[r2SCAN+rVV10] C8H6O4S2W (P-1): splitting of the top two valence bands = 0.37 eV
[r²SCAN] La2CuGa3 (No. 187): interband ε2 at 3 eV = 9.8, interband ε2 at 5 eV = 9.0
[r²SCAN] Sr3H5Cl (No. 63): n(H 1s) per atom summed over filled states = 1.7, occupied H 1s band center relative to the valence band maximum = -1.99 eV, n(Cl 3p) per atom summed over filled states = 5.8, occupied Cl 3p band center relative to the valence band maximum = -4.31 eV
[r2SCAN+D3(BJ)] WC-type NbN, -1% axial strain in the [11-20] direction: V/N = 10.7 Å^3/atom; vs experiment: unstrained NbN (P-6m2): volume = 10.44 Å³/atom (diffraction)